{"compound": "FrIO₃", "space_group": "R3m", "method": "r2SCAN shifted to the HSE06 gap", "direct absorption onset at α = 1 μm⁻¹ [eV]": 4.44, "calculated absorption edge offset above Eg [eV]": 0.01, "direct absorption onset at α = 10 μm⁻¹ [eV]": 4.97, "absorption coefficient at 589 nm from direct transitions [per μm]": 0.00, "ideal solar cell efficiency for a 0.5 μm thick absorber with direct absorption only [%]": 0.0}
{"compound": "chalcopyrite GaInAs₂", "method": "HSE06+SOC", "intrinsic S at T = 600 K (DOS scattering model) [μV/K]": -651, "intrinsic S at T = 900 K (DOS scattering model) [μV/K]": -422}
{"compound": "WTi₂", "space_group": "I4/mmm", "system": "biaxial ε∥ = +1.5%, (001) plane", "method": "PBEsol", "electronic DOS in a window of about ±0.2 eV centered on the Fermi energy [states/eV per atom]": 1.761, "mean magnitude of the group velocity on the Fermi surface [10⁵ m/s]": 2.595, "E_strained − E_unstrained [meV per atom]": 4.552, "average in-plane normal stress (+ tensile, − compressive) [GPa]": 2.792}
{"compound": "Ag₃Sc", "space_group": "I4/mmm", "system": "(100) slab", "method": "r²SCAN", "surface energy [J/m²]": 1.22}
{"compound": "bertrandite Be₄Si₂O₉H₂", "method": "r²SCAN", "remark": "signs depend on the cell's orientation", "electronic contribution to the electro-optic coefficient r33 [pm/V]": 0.11, "electronic contribution to the electro-optic coefficient r23 [pm/V]": 0.24, "electronic contribution to the electro-optic coefficient r13 [pm/V]": 0.08, "electronic contribution to the electro-optic coefficient r42 [pm/V]": 0.23, "electronic contribution to the electro-optic coefficient r51 [pm/V]": 0.08}
{"compound": "ScCuS₂", "space_group": "I4̄2d", "method": "r²SCAN", "atomic volume [Å^3/atom]": 20.9, "experiment": "ScCuS2 (P3m1): volume 18.40 Å³/atom (diffraction)"}
{"compound": "Pd₉V₂Hf", "space_group": "P4/mmm", "method": "r²SCAN", "electric field gradient (EFG) Vzz at hafnium nuclei [×10²¹ V/m²]": -1.63, "EFG asymmetry parameter η at the Hf site": 0.00, "Hf quadrupolar coupling constant CQ (absolute value) [MHz]": 132, "position of the highest-frequency peak in the hafnium NQR spectrum [MHz]": 28.4}
{"compound": "C₁₇H₂₂N₂O₂", "space_group": "P1", "method": "r2SCAN+rVV10", "G-modulus [GPa]": 6.5, "Young's modulus of elasticity [GPa]": 17.1, "transverse contraction ratio": 0.32, "ρ [g/cm^3]": 1.34, "bulk modulus [GPa]": 15.5, "universal anisotropy": 2.4}
{"compound": "Al₉NiCa", "space_group": "P6₃/mmc", "system": "(112̄2) slab, nonmagnetic calculation", "method": "r²SCAN", "surface energy [J/m²]": 0.99}
{"compound": "C₁₁H₁₄N₂O₅", "space_group": "P1̄", "method": "r2SCAN+rVV10", "energy above the convex hull [meV per atom]": 344, "energy of cohesion [eV atom⁻¹]": 4.65, "ρ [g/cm^3]": 1.52}
{"compound": "SnLaTe₃", "space_group": "C2/m", "method": "r2SCAN+rVV10 shifted to the HSE06 gap", "calculated absorption edge offset above Eg [eV]": 0.74, "direct absorption onset at α = 10 μm⁻¹ [eV]": 1.83, "absorption coefficient at 589 nm from direct transitions [per μm]": 27, "ideal solar cell efficiency for a 0.5 μm thick absorber with direct absorption only [%]": 6.0}
{"compound": "C₆H₁₂N₂O₄Sn", "space_group": "C2/c", "method": "r2SCAN+rVV10", "G_VRH [GPa]": 4.10, "Hill-averaged Young's modulus [GPa]": 10.86, "Voigt-Reuss-Hill Poisson ratio ν_VRH": 0.324}